Ac4Cu3MnO12 in Im-3m | r²SCAN+U | volume 12.1 Å³ per atom
C24H16Cd2N18 in P-1 | r²SCAN+rVV10 | field gradient Vzz (Cd) -3.62 ×10²¹ V/m² | field gradient's asymmetry (Cd) 0.75
Ba2MnUO6 in Fm-3m | r²SCAN+U | Curie temperature 46 K | mean field temperature 56 K | Curie Weiss temperature 56 K | magnon bandwidth 11 meV; vs lab value: Curie temperature = 55 K, Curie-Weiss temperature = -5 K ((NH4)3FeF6 type, fit from 77 to 1200 K, magnetic susceptibility)
LaIrGe2Si in I4mm | r2SCAN | theoretical band gap 0.00 eV
PdNiO2 in R-3m, +1% biaxial strain in the (0001) plane, other dimensions held | MACE-MPA-0 (machine-learned potential) (remark: without LO-TO splitting) | highest zone-center phonon 521 cm⁻¹
zinc-blende Ge0.5Si0.5 | HSE06+D3 | magnetic moment 0.00 μB per atom
B2 PdIn, uniaxial strain ε = +0.8% along [110] | LDA | volume 16.9 Å³ per atom
SrCaPd2 in Amm2 | r2SCAN | colour CIELAB (L*) 75 | colour CIELAB (a*) 2 | colour CIELAB (b*) 5 | colour CIELAB (C*) 5
ordered TiRhGa0.5Al0.5 in P-6m2 | r2SCAN | density of states within about 0.2 eV of the Fermi level 0.604 states/eV per atom
SmScFe2Si2 in P4/nmm | r2SCAN (remark: 4f moments left out) | magnetic moment 0.75 μB per atom
BI3 in P63/m | PET-OMat-S+D3(BJ) (machine-learned potential) | volume 37.9 Å³ per atom; vs lab value: volume = 38.48 Å³/atom (diffraction)
Y5S4 (yttrium sulfide) in R-3m | r2SCAN | plasma frequency 3.28 eV | rms Fermi velocity 4.23 ×10⁵ m/s | resistivity times mean free path 21.1 ×10⁻¹⁶ Ω m² | lowest plasma frequency 2.63 eV | highest plasma frequency 3.56 eV | resistivity times mean free path along best axis 18.7 ×10⁻¹⁶ Ω m²
Au-Ga-Bi compound Au3GaBi2 in Imm2 | r2SCAN | absorption of a small sphere in water (400 to 700 nm) 9.8 μm²/μm³ | absorption of a small sphere in water (700 to 1350 nm) 2.6 μm²/μm³
BaIn2F8 (barium indium fluoride) in C2/m, p-type conduction | r²SCAN+SOC (remark: The holes are so heavy that they may hop rather than move in bands, which the calculation assumes) | highest power factor over relaxation time (300 K) 8.3 ×10¹⁰ W/(m K² s) | highest power factor over relaxation time (600 K) 5.8 ×10¹⁰ W/(m K² s) | highest power factor over relaxation time (900 K) 4.5 ×10¹⁰ W/(m K² s)
CsRb2TeF in P4/mmm | r²SCAN+rVV10 | volume 34.9 Å³ per atom
Zr3PdZn2 in P4/mmm | r2SCAN | states at the Fermi level per eV per atom of its element (Zr 4d) 0.93 | states at the Fermi level per eV per atom of its element (Pd 4d) 0.35 | states at the Fermi level per eV per atom of its element (Zn 3d) 0.010